YRh7 (space group Fm-3m) by r²SCAN -> bulk modulus 224 GPa
RuSnCa2O6 (space group P21/c) by r²SCAN -> bulk modulus 174 GPa
Cu3MgV4O14 (space group P1) by r²SCAN+U -> bulk modulus 76 GPa
V$_{3}$W$_{2}$Mo$_{3}$ (space group #71) by r²SCAN -> bulk modulus 257 GPa
PbGe$_{2}$O$_{6}$ (space group #162) by r²SCAN -> bulk modulus 189 GPa
NbMo$_{2}$Cu (space group #40) by PET-OMAD-S (machine-learned potential) -> bulk modulus 200 GPa
MnTi3Se6 (space group R-3) by r²SCAN -> bulk modulus 51 GPa
Ca$_{2}$La$_{3}$Sn$_{3}$ (space group #193) by r²SCAN -> bulk modulus 45 GPa
Y4C2P (space group Cmcm) by r²SCAN -> bulk modulus 100 GPa
LiTiRhPb (space group F-43m) by PET-OMAD-S+D3(BJ) (machine-learned potential) -> bulk modulus 141 GPa
Ru$_{2}$Sb$_{3}$Te (space group #6) by r²SCAN -> bulk modulus 116 GPa
ZrCoAl$_{5}$ (space group #123) by GGA-PBEsol -> bulk modulus 119 GPa
TaRhGe (space group #62) by r²SCAN -> bulk modulus 236 GPa
SnV$_{2}$O$_{7}$ (space group #205) by r²SCAN -> bulk modulus 67 GPa
Nb$_{3}$Ir$_{4}$Zn (space group #123) by r²SCAN -> bulk modulus 257 GPa
Co2PtS4 (space group Fd-3m) by r²SCAN -> bulk modulus 143 GPa
YZnAl (space group #194) by r²SCAN -> bulk modulus 76 GPa
Y$_{3}$Sb$_{2}$Te (space group #71) by r²SCAN+rVV10 -> bulk modulus 67 GPa
Rh$_{3}$In (space group #194) by r²SCAN -> bulk modulus 213 GPa
Ca$_{2}$FeRu$_{3}$Si$_{2}$P$_{2}$ (space group #45) by PET-OMat-S (machine-learned potential) -> bulk modulus 112 GPa
spinel CuRh$_{2}$S$_{4}$ (space group #227) by r²SCAN -> bulk modulus 120 GPa
SnO (tin(II) oxide) (space group #62) by r²SCAN+rVV10 -> bulk modulus 21 GPa [experiment: SnO (P4/nmm): bulk modulus 35 GPa]
ScRuB$_{4}$ (space group #65) by r²SCAN -> bulk modulus 244 GPa
ordered Mg$_{0.25}$Zn$_{0.75}$CO$_{3}$ (space group #148) by r²SCAN -> bulk modulus 131 GPa
BaSrAsI (space group #160) by r²SCAN+rVV10 -> bulk modulus 29 GPa
HgCd$_{2}$Te$_{3}$ (space group #36) by r²SCAN+rVV10 -> bulk modulus 42 GPa
LaRh$_{2}$Cu$_{3}$ (space group #191) by r²SCAN -> bulk modulus 135 GPa
HfRu$_{2}$RhIn$_{2}$ (space group #123) by r²SCAN -> bulk modulus 187 GPa
Sr$_{8}$Pd$_{2}$Pt (space group #12) by r²SCAN -> bulk modulus 23 GPa
Nb6MoRh (space group Cmmm) by GGA-PBEsol -> bulk modulus 211 GPa
Mn$_{2}$In$_{2}$O$_{7}$ (space group #227) by r²SCAN -> bulk modulus 224 GPa [experiment: bulk modulus 240 GPa (powder, high-pressure X-ray diffraction)]
Sc$_{2}$TiO$_{5}$ (space group #63) by r²SCAN -> bulk modulus 176 GPa